| Formula | Space group | Case | Functional | Remark | Result | experiment |
|---|---|---|---|---|---|---|
| intermetallic Nb4Mo | I4/m | - | PET-OMAD-S (machine-learned potential) | - | elastic stiffness constant C44 30.92 GPa; polycrystalline Poisson's ratio ν (Hill average) 0.386; speed of sound (longitudinal, polycrystalline) 4.933 km s⁻¹; transverse wave speed c_T in a polycrystalline solid 2.124 km s⁻¹; Debye temperature from elastic constants 277.5 K | - |
| PbNiF6 (lead nickel fluoride) | R-3 | - | r²SCAN+U | - | atomic volume 13.4 Å³/atom | volume = 13.71 Å³/atom (diffraction) |
| interface between a-B0.6Dy0.4O0.91N0.39 and 4H-SiC | - | - | dielectric-dependent PBE0 | a learned potential made the glass; 4f levels left out | calculated dielectric film band gap (E_g) 5.901 eV | - |
| Ti2CrIr2NiGa2 | P-4m2 | - | DFT-LDA | - | lowest zone-center optical phonon frequency (negative if imaginary) 93.63 cm⁻¹ | - |
| Pb2ZrTiO6(100) (I4mm) [perovskite (110)]/LaInO3(100) (Pnma) junction | - | - | r²SCAN+rVV10 | - | shortest nearest-neighbor distance across the interface 2.01 angstrom | - |
| Al2Si2O7 | C2/c | O-site N, site (0.22, 0.27, 0.37), multiplicity 8, Wyckoff letter f | r²SCAN with HSE06 band edges | further charges may be stable | unpaired-spin count for q = 0 1; unpaired-spin count for q = -1 0.00 | - |
| TiPt5Si | P4/mmm | - | r2SCAN meta-GGA | - | resistivity–mean free path product along the worst axis 38.8 ×10⁻¹⁶ Ω m² | - |
| a-Sn19.2Ga10In4.1Zn3.7O63.1 | - | - | r²SCAN+rVV10 | a learned potential made the glass | Cahill–Pohl κ_min at 300 K 0.99 W/m-K; Cahill-Pohl minimum thermal conductivity at high temperature 1.1 W/m-K; longitudinal wave velocity 5.30 km s⁻¹; shear wave velocity 2.74 km s⁻¹ | - |